Calculated properties

Task: estimate the PET-OMat-S (machine-learned potential) result for SrMg6Ga2 (P4/mmm).
Answer: elastic stiffness coefficient c44 27.95 GPa, Hill-averaged Poisson ratio 0.262, longitudinal wave speed cL in a polycrystal 4.757 km/s, speed of sound (shear waves, polycrystal) 2.700 km/s and Debye temperature (elastic) 310.6 K

Q: What does r2SCAN shifted to the HSE06 gap give for MgSnSe2 (R-3m)?
A: The no(589 nm) is 4.11 and the RI at 589 nm (along c) is 4.25.

Q: What does r2SCAN meta-GGA give for SrAlSi5O2N7 (P1)?
A: The Kurtz–Perry effective second-harmonic generation coefficient dKP is 1.47 pm/V, the maximum SHG coefficient d for parallel pump and harmonic polarizations is 2.65 pm/V and the Miller coefficient is 0.083 pm/V.

Task: estimate the vdW-DF-cx result for AlN (F-43m) (at p = 6 GPa).
Answer: calculated minimum direct band gap 4.473 eV
Experiment gives AlN (F-43m) a smallest direct gap of 5.93 eV (film, spectroscopic ellipsometry).

Q: What does r2SCAN+rVV10 give for Cr4GeTe8 (F-43m)?
A: The Cr-site Vzz is -1.10 ×10²¹ V/m², the asymmetry parameter η of the Cr EFG tensor is 0.02, the size of the Cr NMR quadrupolar coupling CQ is 4.00 MHz, the max. NQR freq. (Cr) is 2.00 MHz and the Ge-site Vzz is 0.00 ×10²¹ V/m².

Q: What does r2SCAN meta-GGA give for the half-Heusler MgNiBi (1 1 0) surface (F-43m) (MgNiBi-terminated, with MgNiBi beneath)?
A: The directionally averaged tensile surface stress is 0.9 N/m.

Task: estimate the r2SCAN meta-GGA result for the (511) surface of La3Ni2O7 (Cmcm) (ending in 5 O over La6Ni4O4, from the bulk band edges).
Answer: surface ionization potential (IP) 5.0 eV

Q: What does r2SCAN meta-GGA give for AlPO4 (P-1)?
A: The m*_DOS (electrons) is 0.67 mₑ, the effective DOS Nc (T = 300 K) is 1.4e+19 cm^-3, the energy of the next conduction band above the lowest one is 0.89 eV, the hole eff. mass is 13 mₑ, the hole density-of-states effective mass is 9.7 mₑ and the effective density of states in the valence band at 300 K is 7.6e+20 cm^-3.

Task: estimate the r2SCAN meta-GGA result for LaFe5 (P6/mmm).
Answer: shear modulus 47.8 GPa, Young's modulus of elasticity 124 GPa, ν 0.30, ρ 7.25 g/cm^3, modulus of hydrostatic compression 99.3 GPa and universal anisotropy index A^U 0.24

Task: estimate the r2SCAN meta-GGA result for CNAS (Ca3Al3NbSi2O14) (remark: signs depend on the cell's orientation).
Answer: ionic contribution to the Pockels coefficient r11 0.42 pm/V and ionic contribution to the Pockels coefficient r41 -0.23 pm/V

Q: What does HSE06 hybrid DFT give for a substitutional Al impurity at the Zn site in brannerite-type ZnV2O6 (remark: further charges may be stable)?
A: The (1+/0) CTL above the VBM is 2.52 eV and the (1+/0) CTL below the CBM is 1.47 eV.

Q: What does r2SCAN meta-GGA give for NbPd7Pt4 (P-1)?
A: The electron occupation of the 4d subshell per niobium atom is 3.8, the centre of gravity of the occupied Nb 4d states with respect to the Fermi energy is -3.52 eV, the electron occupation of the 4d subshell per palladium atom is 9.3, the centre of gravity of the occupied Pd 4d states with respect to the Fermi energy is -2.83 eV, the electron occupation of the 5d subshell per platinum atom is 8.9 and the centre of gravity of the occupied Pt 5d states with respect to the Fermi energy is -3.21 eV.

Task: estimate the r2SCAN meta-GGA result for Ti5NbPt6 (Cmmm).
Answer: total ms (with SOC) 2.20 μB per formula unit

Q: What does r2SCAN meta-GGA give for Al6P5Sb (P3m1)?
A: The electron effective mass is 0.35 mₑ.

Task: estimate the r2SCAN+rVV10 result for BiTe (P-3m1).
Answer: second-order elastic constant C11 72.7 GPa, second-order elastic constant C12 20.4 GPa, second-order elastic constant C13 22.0 GPa, second-order elastic constant C33 34.7 GPa, second-order elastic constant C44 23.8 GPa and second-order elastic constant C14 12.9 GPa

Task: estimate the r2SCAN+rVV10 result for Tl2Hg3Se4 (C2/c).
Answer: electron effective mass at 17° from the normal to the bc plane 0.19 mₑ and electron mass transverse to that direction 0.25 mₑ

Q: What does r2SCAN meta-GGA give for BaRhH3 (C222_1)?
A: The me*[100] is 0.18 mₑ, the electron effective mass me* along the c direction is 0.42 mₑ and the me*[010] is 2.7 mₑ.

Task: estimate the r2SCAN meta-GGA result for La3Rh6Bi5 (Pmmn).
Answer: ρλ along the worst axis 39.9 ×10⁻¹⁶ Ω m²

Q: What does r2SCAN+D3(BJ) give for TaRe2S2Se4 (P3m1)?
A: The average DOS within approximately ±0.2 eV of the Fermi level is 0.829 states/eV per atom.

Task: estimate the r2SCAN meta-GGA result for CaZn7O8 (P3m1).
Answer: calculated band gap 1.6 eV

Task: estimate the r2SCAN meta-GGA result for the La3IrO7 (1 0 1) surface (Cmcm) (O-terminated, with O and O beneath, from the bulk band edges).
Answer: E_vac − E_CBM 4.7 eV

Q: What does HSE06 hybrid DFT give for K2NaUCl6 (P2_1/c)?
A: The max. abs. magnetic moment per U atom (within atomic spheres) is 2.72 μB.

Q: What does HSE06+SOC give for holes in Ca2Ta2O7 (C2/m)?
A: The 300 K Seebeck coefficient when doped to 1e+18 carriers per cubic centimeter is 640 μV/K, the 300 K Seebeck coefficient when doped to 1e+19 carriers per cubic centimeter is 444 μV/K, the 300 K Seebeck coefficient when doped to 1e+20 carriers per cubic centimeter is 260 μV/K and the 300 K Seebeck coefficient when doped to 1e+21 carriers per cubic centimeter is 137 μV/K.

Q: What does HSE06+SOC give for electrons as charge carriers in SiTe (Cm)?
A: The 300 K Seebeck coefficient when doped to 1e+18 carriers per cubic centimeter is -485 μV/K, the 300 K Seebeck coefficient when doped to 1e+19 carriers per cubic centimeter is -295 μV/K, the 300 K Seebeck coefficient when doped to 1e+20 carriers per cubic centimeter is -142 μV/K and the 300 K Seebeck coefficient when doped to 1e+21 carriers per cubic centimeter is -42 μV/K.

Task: estimate the r2SCAN meta-GGA result for Mg3Zn9Ga2 (Immm).
Answer: PDOS(EF) of zinc 3d orbitals per eV per atom of Zn 0.007, PDOS(EF) of gallium 4s orbitals per eV per atom of Ga 0.062 and PDOS(EF) of gallium 4p orbitals per eV per atom of Ga 0.34

Task: estimate the DFT (PBEsol) result for Zr3CoC3 (Pmmm).
Answer: site magnetic moment (max.) 1.06 μB, magnetization 0.00 T, magnitude of the spin polarisation P at the Fermi energy 0.00 % and ferromagnetic stabilization energy relative to the lowest competing magnetic order -21 meV per magnetic atom

Q: What does HSE06 hybrid DFT give for a substitutional S impurity at the P site in MgP2 (P4_32_12) (at (0.02, 0.02, 0.63) on the 8b Wyckoff position) (remark: further charges may be stable)?
A: The (1+/1-) CTL above the VBM is 1.49 eV and the (1+/1-) CTL below the CBM is 0.66 eV.

Task: estimate the r2SCAN with HSE06 band edges result for the O self-interstitial in KErO2 (R-3m) (remark: 4f levels left out).
Answer: (1-/2-) CTL above the VBM 3.44 eV and (1-/2-) CTL below the CBM 2.20 eV

Q: What does HSE06 hybrid DFT give for RaU2O7 (I4_1/amd)?
A: The calculated direct gap Eg^dir is 4.08 eV, the calculated electronic band gap Eg with SOC included is 3.67 eV and the calculated direct gap Eg,dir with spin-orbit coupling included is 3.67 eV.

Task: estimate the HSE06 hybrid DFT result for diffusion of interstitial vanadium in zinc blende BAs (F-43m) (charge state 0, unpaired electrons: 1) (remark: If the spin changes on the way, to 3 unpaired electrons, the barrier in r2SCAN could be as low as 2.75 eV; If the spin changes on the way, to 3 unpaired electrons, the barrier in HSE06 could be as low as 2.60 eV).
Answer: barrier to long-range migration in three dimensions 3.08 eV

Q: What does r2SCAN0 give for LaCuOTe (P4/nmm) (r2SCAN-optimized structure)?
A: The calculated direct gap Eg^dir is 3.13 eV.
Measurements on it find a band gap of 2.31 eV (P4/nmm, 298 K, bulk).

Task: estimate the PBEsol+DMFT result for Ta5Rh (P4/mmm).
Answer: maximum long-time d-shell magnetic moment in the paramagnetic phase 0.045 μB, maximum equal-time d-shell moment 1.258 μB and quasiparticle mass renormalisation 1.013